Simulation summary

r2SCAN+U run on Ca2W3O8 (Cm, no. 8) finished: constant-volume heat capacity at 50 K = 30 J/(mol K), constant-volume heat capacity at 100 K = 90 J/(mol K), constant-volume heat capacity at 200 K = 188 J/(mol K), constant-volume heat capacity at 298 K = 244 J/(mol K), constant-volume heat capacity at 600 K = 299 J/(mol K), constant-volume heat capacity at 1000 K = 315 J/(mol K)
r2SCAN, harmonic run on ZrNb7 (Im-3m, no. 229) finished: upper-to-lower edge frequency ratio of the lowest phonon band gap (r2SCAN, 1 if no gap) = 1, zero-point energy (ZPE) calculated with r2SCAN = 23.8 meV atom⁻¹, entropy of lattice vibrations at 298 K at the r2SCAN level = 315.2 J/(mol K)
r²SCAN run on YTaCo2 (P4/mmm, no. 123) finished: E_hull = 27 meV atom⁻¹, energy of cohesion = 5.52 eV per atom, DOS(E_F) = 0.47 per eV per atom, band-structure Sommerfeld coefficient γ_band = 4.44 mJ/(mol K²), density = 9.64 g cm⁻³, SOC-corrected formation energy = -0.140 eV per atom
r²SCAN run on Ba3ErRu2O9 (P6_3/mmc, no. 194) finished: constant-volume heat capacity at 50 K = 74 J/(mol K), constant-volume heat capacity at 100 K = 159 J/(mol K), constant-volume heat capacity at 200 K = 258 J/(mol K), constant-volume heat capacity at 298 K = 306 J/(mol K), constant-volume heat capacity at 600 K = 354 J/(mol K), constant-volume heat capacity at 1000 K = 366 J/(mol K)
GGA-PBEsol run on orthorhombic gallium sesquiselenide (Ga2Se3) finished: wavenumber of the lowest-lying optical phonon at the Brillouin zone centre (negative if imaginary) = 44.92 cm^-1, mean linear expansion coefficient α at 300 K = 9.957 ppm/°C, Grüneisen constant γ at 300 K = 0.594, isobaric heat capacity at 300 K = 118.50 J/(mol K), standard entropy at 298.15 K = 185.80 J/(mol K); vs expt.: Ga2Se3 (cubic zinc blende with disordered cation vacancies, F-43m): heat capacity 120.6 J/(mol K) (powder, 298 K, Tian-Calvet and relaxation calorimetry); Ga2Se3 (monoclinic, Cc): linear thermal expansion coefficient 8.9 10⁻⁶/K; Ga2Se3 (phase not stated): standard entropy 184 J/(mol K) (298 K, emf cell)
r²SCAN run on BaNiSn6 (R-3m, no. 166) finished: E_hull = 95 meV atom⁻¹, energy of cohesion = 3.50 eV per atom, DOS(E_F) = 0.28 per eV per atom, band-structure Sommerfeld coefficient γ_band = 5.28 mJ/(mol K²), density = 6.67 g cm⁻³, SOC-corrected formation energy = -0.218 eV per atom
r²SCAN run on LaZn10Al2 (Fmmm, no. 69) finished: E_hull = 46 meV atom⁻¹, energy of cohesion = 2.19 eV per atom, DOS(E_F) = 0.26 per eV per atom, band-structure Sommerfeld coefficient γ_band = 7.8 mJ/(mol K²), density = 6.72 g cm⁻³
PBEsol+DMFT run on Ni6Zn2N (Fm-3m, no. 225) finished: electronic specific heat coefficient = 29.187 mJ/(mol K²)
r²SCAN run on Ni3Sn2 co-doped with Ag (4 of 12 Ni sites) and Zn (1 of 8 Sn sites) (remark: it fails the test of stability) finished: volumetric change from elements to compound = -8.62 %, energy of formation ΔE_f = -0.129 eV/atom, ΔE vs. competing phases = 0.088 eV/atom
r²SCAN run on La2RuGa2Ge4 (I4/mmm, no. 139) finished: E_hull = 104 meV atom⁻¹, energy of cohesion = 4.50 eV per atom, DOS(E_F) = 0.47 per eV per atom, band-structure Sommerfeld coefficient γ_band = 9.99 mJ/(mol K²), density = 7.46 g cm⁻³
r²SCAN run on RhPdZnGa (F-43m) finished: E_hull = 43 meV atom⁻¹, energy of cohesion = 4.09 eV per atom, DOS(E_F) = 0.46 per eV per atom, band-structure Sommerfeld coefficient γ_band = 4.32 mJ/(mol K²), density = 10.43 g cm⁻³
r²SCAN run on Sc14HfAl (Amm2, no. 38) finished: E_hull = 80 meV atom⁻¹, energy of cohesion = 4.14 eV per atom, DOS(E_F) = 0.95 per eV per atom, band-structure Sommerfeld coefficient γ_band = 36.0 mJ/(mol K²), density = 3.61 g cm⁻³, SOC-corrected formation energy = 0.004 eV per atom
r²SCAN run on La5CuAg4 (P4/mmm) finished: E_hull = 19 meV atom⁻¹, energy of cohesion = 3.73 eV per atom, DOS(E_F) = 0.78 per eV per atom, band-structure Sommerfeld coefficient γ_band = 18.3 mJ/(mol K²), density = 7.30 g cm⁻³
r²SCAN run on Co-alloyed Pd2Al3 (Co site fraction 1/8 on the Pd sublattice) finished: volumetric change from elements to compound = 1.76 %, energy of formation ΔE_f = -0.7568 eV/atom, ΔE vs. competing phases = 0.0122 eV/atom
r2SCAN, harmonic, at constant volume run on SrH(OH) (P4/nmm, no. 129) finished: harmonic heat capacity C_V at 298 K (r2SCAN) = 61.6 J/(mol K)
PBEsol+DMFT run on Ti5TaSb2 (P-4m2, no. 115), -2% axial strain in the [001] direction finished: electronic specific heat coefficient = 39.936 mJ/(mol K²)